First-principles data

Formula & Space group & Case & Functional & Remark & Result & lab value \\
\hline
ZnH4C4O4 & C2 & - & r2SCAN & - & E_f -0.8 eV per atom & - \\
NaSbF₆ & Fm-3m, no. 225 & - & r2SCAN & - & atomic volume 18 Å^3/atom & volume 17.13 Å³/atom (diffraction) \\
LaIrSi3 & I4mm & +1% biaxial strain in the (001) plane & PBEsol & - & ρ × λ parallel to the c axis 17.65 10⁻¹⁶ Ω m²; strain-induced change in total energy 2.533 meV atom⁻¹; mean in-plane stress σ_∥ (positive = tensile) 2.231 GPa & - \\
BiS2 & C2/m & - & HSE06 & - & calculated band gap 1.7 eV & band gap 1.1 eV (monoclinic high-pressure phase, powder, UV-Vis-NIR spectroscopy) \\
CuGd₂BaO₅ & P4/mbm, no. 127 & - & PBE & - & density 7.77 g/cm³; energy above the lowest-energy combination of other phases 38 meV atom⁻¹; E_coh per atom 5.78 eV per atom & - \\
PbCs₂F₆ & P-3m1, no. 164 & - & HSEsol & - & atomic volume 19 Å^3/atom & - \\
PtTeSe & P3m1 & - & r2SCAN+rVV10 & - & atomic volume 23 Å^3/atom & - \\
LaMoN3 & Pbcm & - & r2SCAN & - & density 6.19 g/cm³; energy above the lowest-energy combination of other phases 66 meV atom⁻¹; E_coh per atom 5.82 eV per atom & - \\
MnP-type CrP & - & (100) facet, 5.3 Å thick & optB88-vdW & doubtful: it includes the strain energy of another functional's geometry & γ_surf 2.7 J/m² & - \\
MnCoO₃ & R-3, no. 148 & - & a learned potential, quasi-harmonic to first order, on a structure that the potential relaxed and DFT didn't & - & average linear thermal expansion coefficient at 300 K (machine-learning potential) 6.9 ppm/K; MLIP-predicted mean CLTE, 300 K to 1000 K 8.5 ppm/K; thermodynamic Grüneisen parameter at 300 K computed with a machine-learned interatomic potential 1.25; MLIP-predicted isochoric thermal pressure coefficient at 300 K 3.97 MPa/K; linear thermal expansion coefficient along the a axis at 300 K from a machine-learning potential 6.1 ppm/K; MLIP-predicted axial thermal expansion coefficient α_b at 300 K 6.1 ppm/K & - \\
SnSeTe & - & two-dimensional (2D) nanosheet & RPBE+D3 & - & E_vac − E_F 5.1 eV & - \\
BaIr2P2 & I4/mmm & - & r2SCAN+rVV10 & - & density 9.83 g/cm³; energy above the lowest-energy combination of other phases 22 meV atom⁻¹; E_coh per atom 5.87 eV per atom; D(E_F) 0.48 per eV per atom & - \\
LaAl & Pm-3m, no. 221 & - & r2SCAN & - & second-order elastic constant C44 52.58 GPa; Poisson's ratio (Voigt–Reuss–Hill average) 0.244; longitudinal acoustic velocity (polycrystalline average) 4.342 km/s; polycrystalline shear wave velocity 2.526 km/s; Debye temperature derived from elastic moduli 275.8 K & - \\
NiNa₂O₂ & Cmc2₁, no. 36 & - & PBE & - & density 3.72 g/cm³; energy above the lowest-energy combination of other phases -16 meV atom⁻¹; E_coh per atom 3.82 eV per atom & - \\
InP3 & R-3m & - & PET-MAD-S 1.6 (machine-learned potential) & - & atomic volume 20 Å^3/atom & volume 19.79 Å³/atom (diffraction) \\
ThCuRbSe₃ & Cmcm, no. 63 & - & r2SCAN & - & density 5.83 g/cm³; energy above the lowest-energy combination of other phases -63 meV atom⁻¹; E_coh per atom 4.58 eV per atom & - \\